| Crystal | Space group | Functional | Volume [Å3/atom] | observed |
|---|---|---|---|---|
| TiPtCu2 | P4/mmm, no. 123 | DFT (LDA) | 13.1 | - |
| CuCd2GaS4 | Cm, no. 8 | hybrid DFT (HSE06) | 23.0 | - |
| Heusler Ru2TiSn | Fm-3m, no. 225 | DFT (r2SCAN) | 15.3 | - |
| TlPbI3 | Cmcm | BEEF-vdW | 45.6 | volume = 40.81 Å³/atom (diffraction) |